DFT results

CdI2-type GeI2 (P-3m1) was studied in LDA, where its a equals 4.146 angstrom and its c lattice constant equals 6.647 angstrom. In experiments on GeI2 (P-3m1), a = 4.249 Å (CdI2 type).
Within r²SCAN, oxygen-site chlorine (5-fold site) in WCuBa₂O₆ (#139) (1/24 substitution) is found to have an a of 5.621 angstrom, a c lattice constant of 8.834 angstrom, a mean distance between the dopant and the closest atom of 2.397 angstrom and a per-atom volume change ΔV/V0 of 3.511 %.
Within HSEsol, Ca3WO6 (P21/c) is found to have an a of 5.485 angstrom, a lattice constant b of 5.764 angstrom, a c lattice constant of 9.615 angstrom and a ∠(a, c) of 124.49 °. Experiment gives it a = 5.54, b = 5.79 Å (powder XRD, on the paper's own axes).
Fe2CoNi (R3m) was studied in r²SCAN, where its a equals 2.501 angstrom, its c lattice constant equals 25.07 angstrom, its calculated density equals 8.411 g/cm³, its mean nearest-neighbour (NN) spacing equals 2.494 angstrom and its smallest interatomic separation equals 2.487 angstrom.
GaNiFe₂ inverse Heusler alloy was studied in r²SCAN, where its a equals 5.722 angstrom, its calculated density equals 8.511 g/cm³ and its mean nearest-neighbour (NN) spacing equals 2.478 angstrom. In the lab, it shows a = 5.796 Å (polycrystal, 298 K, X-ray diffraction).
Ru substituting for Al in AgAlTe2 (I-42d) (1 in 10) was studied in r²SCAN, where its a equals 6.351 angstrom, its c lattice constant equals 12.12 angstrom, its mean dopant–neighbour distance over the 4 closest atoms equals 2.569 angstrom and its per-atom volume change ΔV/V0 equals -0.532 %.
cadmium telluromolybdate (CdMoTeO₆) (#113) was studied in B3LYP, where its a equals 5.339 angstrom and its c lattice constant equals 9.613 angstrom. Experimentally, it has a = 5.284 Å (tetragonal).
In₄AgTa₅ (#123) (P = 4 GPa) was studied in r²SCAN, where its a equals 2.898 angstrom, its c lattice constant equals 22.02 angstrom, its calculated density equals 13.22 g/cm³, its mean nearest-neighbour (NN) spacing equals 2.898 angstrom, its minimum first-shell distance around Ag equals 2.898 angstrom and its longest Ag bond length in the first coordination shell equals 2.907 angstrom.